Simulation summary

[r2SCAN] lithium iodide (LiI) (space group Fm-3m, No. 225): atomic volume = 27.2 Å^3/atom; vs experimental value: volume 27.00 Å³/atom (diffraction)
[PBEsol] potassium platinum sulfide (K₂PtS₂) (space group Immm, No. 71): conduction-band effective mass = 0.64 m₀
[PBEsol+DMFT at 600 K with a fixed double counting] LiMn₆Bi₆ intermetallic (space group P-62m, No. 189), double counting: fixed, kelvin: 600: magnetic-ion character at the poorer band edge in DMFT, set to 0 if gapless or if a wide band determines the gap = 0.0 %
[r2SCAN] Fe₆GeSi (space group P4/mmm, No. 123): magnetic moment = 1.27 μB/atom
[r2SCAN] Li₂AgCd intermetallic (space group Fm-3m, No. 225): logarithmic average phonon frequency ω_log = 8.1 meV, London magnetic penetration depth of the defect-free crystal from r2SCAN = 30 nm, intrinsic coherence length ξ_0 from r²SCAN = 1150 nm, λ⟨ω²⟩ (r2SCAN) = 178 meV²
[PBE] type-d CuKF₃: largest atom-resolved magnetic moment = 0.60 μ_B, magnetic polarization J = 0.00 T, E(lowest non-FM order) − E(FM) = -65 meV per magnetic atom; vs experimental value: ordered moment 0.48 μB (polytype d, for Cu)
[r²SCAN+rVV10] manganese gallium selenide (MnGa₂Se₄) (space group I-4, No. 82): ΔH_f = -0.77 eV atom⁻¹
[PBE] potassium calcium platinum phosphide (KCaPt₂P₂) (space group P-6m2, No. 187): atomic volume = 22.5 Å^3/atom
[HSE06, on the structure from r²SCAN] Cs2CaZnF6 (space group Fm-3m): ε_∞ (HSE06) = 2.35
[PBE] silver copper chloride (AgCuCl₂) (space group P3m1, No. 156), biaxially strained by +3.6% in the (0001) plane, cell otherwise fixed: min. optical phonon freq. at Γ (imag. as negative) = -35.15 cm^-1
[r²SCAN+rVV10] magnesium zinc selenide (MgZnSe₂) (space group R-3m, No. 166): calculated VBM–CBM gap = 0.85 eV
[r2SCAN] magnesium manganese molybdenum oxide (Mg₂MnMoO₆) (space group R3, No. 146): atomic volume = 10.7 Å^3/atom
[PET-OMAD-S+D3(BJ) (machine-learned potential)] Ga2SeS (space group R3m), sheet, 1 layer: cleavage energy E_cl = 0.46 J m-2
[HSE06] Sr₂Sb₂O₂S₃ (space group C2/m, No. 12): calculated direct band gap = 1.74 eV; vs experimental value: Sr2Sb2O2S3 (P21/c): band gap 2.44 eV (powder, diffuse reflectance)
[r2SCAN] ScMnBi2 (space group Pnnm): atomic volume = 26.4 Å^3/atom
[PBE] AuCu3-type In₃Sc (space group Pm-3m, No. 221): DOS within ~0.2 eV of E_F = 0.500 states/eV per atom
[r²SCAN+D3(BJ)] cesium rubidium iodide (Cs₂RbI₃) (space group P-3m1, No. 164): atomic volume = 45.9 Å^3/atom
[PET-OMat-S (machine-learned potential)] Ba₂NH (space group R-3m, No. 166), (0001) in-plane biaxial strain of -0.5%: strain energy E_s = 0.305 meV atom⁻¹, mean in-plane stress (negative in compression) = -0.397 GPa
[r²SCAN+rVV10] potassium sodium copper phosphide (KNa₂Cu₃P₂) (space group R-3m, No. 166): Brillouin figure (n⁷p²/ρv)_max = 11826.6 10⁻⁹ m² s/kg, pressure coefficient of the mean refractive index = 67.38 10⁻³ per GPa, maximum stress-optic constant C = 59.53 per TPa, highest AO figure of merit for longitudinal acoustic waves = 393.4 10⁻¹⁵ s³/kg
[vdW-DF-C09] 1T-CoTe₂, atomically thin sheet, layer number N = 1: cleavage energy E_cl = 0.96 J m-2
[r2SCAN] KBiO2 (space group C2/c): atomic volume = 19.1 Å^3/atom; vs experimental value: volume 18.92 Å³/atom (diffraction)
[r2SCAN] CaC₂-I (space group I4/mmm, No. 139), +0.5% [110] uniaxial strain: mean ε_trans = -0.062 %
[MACE-MPA-0 (machine-learned potential)] indium sulfide (InS) (space group P6₃/mmc, No. 194), cadmium dopant on an indium site (Cd_In), 1 in every 16 substituted (remark: doubtful: it includes the strain energy of another functional's geometry): substitutional energy = 0.74 eV
[r2SCAN] lanthanum iron germanide (LaFe₃Ge) (space group P4/nmm, No. 129): magnetic moment = 0.00 μB/atom
[PET-OMAD-S (machine-learned potential)] SiGe (space group R-3m, No. 166): atomic volume = 21.3 Å^3/atom
[r2SCAN] TiCr₂ intermetallic (space group R-3m, No. 166): atomic volume = 13.2 Å^3/atom; vs experimental value: TiCr2 (P63/mmc): volume 14.05 Å³/atom (diffraction)
[PBEsol] Zn4SnSiO8 (space group I-4), Li substituting for Zn, 1 in 8: cell spin magnetic moment = 1 μ_B, highest spin moment of any atom = 0.090 μ_B
[HSE06@PBE] B4 ZnO, at p = 12 GPa: calculated minimum direct energy gap = 2.759 eV; vs experimental value: ZnO (P63mc) at ambient pressure: band gap 3.37 eV (powder, 10 K, photoluminescence)
[r²SCAN+rVV10] CsCaP (space group R-3m): calculated density = 3.09 g/cm³, formation energy ΔE_cp relative to the most competing phases = 125 meV atom⁻¹, E_coh per atom = 3.06 eV atom⁻¹
[PBEsol] B3 AlP, (001) in-plane biaxial strain of +3%: atomic volume = 21.0 Å^3/atom
[PBE] cubic Na₃SbSe₄: magnetic moment = 0.00 μB/atom
[PET-OMat-S (machine-learned potential)] Mg2Si (space group Fm-3m), +1.5% uniaxial strain along [001]: atomic volume = 21.7 Å^3/atom; vs experimental value: unstrained Mg2Si (Fm-3m): volume 21.22 Å³/atom (diffraction)